r2SCAN with HSE06 band edges predicts that ScPd2Ga on BAs(110) (remark: this method failed its lab check) has a Schottky barrier height for electrons of 1.46 eV and a Schottky barrier height for holes of 0.30 eV. r2SCAN predicts that Fe3Pd12Au (P4/mmm) has a magnetic moment per atom of 0.9 μ_B/atom. r2SCAN+rVV10 predicts that cesium molybdenum telluride (CsMo₃Te₃) (P6₃/m, No. 176) has a visible light transmittance of a 10 nm film of 37 %, a hyperbolic bandwidth of 0.31 eV and an absorptive part ε2 of the interband dielectric function averaged from 800 to 2500 nm of 1.3. r2SCAN predicts that Y2ScAgO (P4/mmm) has a bulk elastic modulus of 91 GPa. r2SCAN gives largely disordered Be3Al on amorphous HfO2 (remark: a learned potential made the glass; this method failed its lab check) a WF_eff of 3.529 eV. r2SCAN+rVV10 gives V₂O₄(SO₄) (Pnma, No. 62) a S quadrupolar coupling magnitude of 13.5 MHz and a maximum sulfur nuclear quadrupole resonance (NQR) frequency of 6.87 MHz. HSE06 gives cadmium zinc telluride (CdZn₂Te₃) (P3m1, No. 156) (1.5 GPa) (remark: without LO-TO splitting) an ω_max(Γ) of 193 cm⁻¹. HSE06+D3 gives hafnium selenide (HfSe₂) (P3̄m1, No. 164) (temperature: 300) a κL along c at room temperature (HSE06, phonon BTE) of 3.21 W/m-K. PBEsol predicts that intermetallic ScTiZr₆ (P6̄m2, No. 187) has an E_form of 0.0 eV atom⁻¹. r2SCAN gives intermetallic Sc₂AgAu₂ (P4/mbm, No. 127) a visible light transmittance of a 10 nm film of 35 %, a hyperbolic bandwidth of 0.00 eV and an absorptive part ε2 of the interband dielectric function averaged from 800 to 2500 nm of 33. r2SCAN gives yttrium palladium germanide (Y₂PdGe₂) (C2/m, No. 12) a DOS at EF of 0.42 per eV per atom. r2SCANh gives cubic BaSnO₃ (Pm3̄m, No. 221) (geometry: r2SCAN) a calculated direct band gap of 2.87 eV. Experiment gives it a smallest direct gap of 3.57 eV (cubic perovskite, single crystal, 300 K, STEM-EELS). r2SCAN+U predicts that ordered Lu₂Hf₀.₅Ti₁.₅O₇ (R3̄m, No. 166) has a magnetic moment per atom of 0.0 μ_B/atom. r2SCAN+rVV10 gives NbAl4C4 (P-3m1) (no spin) an average volume per atom of 11 Å³/atom. r2SCAN shifted to the HSE06 gap predicts that AmSi₂O₂N₂ (P1, No. 1) has a refractive index at 589 nm normal to the ac plane of 2.10, a refractive index n along [100] at λ = 589 nm of 2.34 and a refractive index along c* at a wavelength of 589 nm of 2.97. HSE06+BSE predicts that monoclinic benzene (C₆H₆) (P2₁/c, No. 14) (4 GPa) has an Eb (lowest direct exciton) of 1.441 eV and a real part of the complex refractive index at 589 nm with excitonic effects of 2.010.